crystal, symmetry, system, experimental value, functional, result
garnet-type Na3Li3Sc2F12, -, -, -, DFT-r2SCAN, net magnetic moment μ 0.00 μ_B/atom
TeO2, Fdd2, -, "TeO2 (alpha-TeO2 (paratellurite), P41212): smallest direct gap 3.79 eV (powder, diffuse reflectance spectroscopy); TeO2 (α (paratellurite), P41212): density 6 g/cm³ (single crystal)", PBE0, calculated min. direct gap 5.98 eV; ρ 5.41 g cm⁻³
Hf2ZrO6, Pmn2_1, -, -, DFT-r2SCAN, net magnetic moment μ 0.00 μ_B/atom
Tl2MgSnTe4, I-42m, -, -, r2SCAN+rVV10, ρ 6.76 g cm⁻³; formation energy ΔE_cp relative to the most competing phases -12 meV atom⁻¹; cohesive energy E_c 3.01 eV per atom
NbW2Te3, P2_1/m, -, -, r2SCAN+rVV10, heat of formation -0.11 eV per atom
ilmenite-type ZnTiO3, -, -, -, DFT-r2SCAN, volume per atom 10.3 Å^3/atom
Cs2CaPt2, Ibam, -, -, DFT-PBE, net magnetic moment μ 0.00 μ_B/atom
AgGaGeSe4, I-4, -, "Ag0.5Ga0.5Ge0.5Se2 (alloy, I-42d): band gap 1.85 eV (optical absorption)", DFT-HSE06, calculated min. direct gap 2.29 eV
CoNi4Ga6, P4/mmm, -, -, DFT-r2SCAN, "signed spin polarisation of the current (majority +, minority −) 0.0 %; ω_p,min over all directions 5.12 eV; ħω_p (largest principal component) 5.59 eV; ρλ product 9.1 10⁻¹⁶ Ω m²; lowest principal value of the ρλ tensor 8.5 10⁻¹⁶ Ω m²; (ρλ)_max (worst axis) 10.6 10⁻¹⁶ Ω m²"
W3Mo2, I4/mmm, -, -, DFT-r2SCAN, volume per atom 15.8 Å^3/atom
SbBiSeTe2, R3m, "free-standing 2D crystal, 2 layers", -, PBE+D3(BJ), cleaving energy 0.45 J m⁻²
BaTiO3, Pbcm, no spin, BaTiO3 (R3m): volume 12.85 Å³/atom (diffraction), r2SCAN+rVV10, volume per atom 15.6 Å^3/atom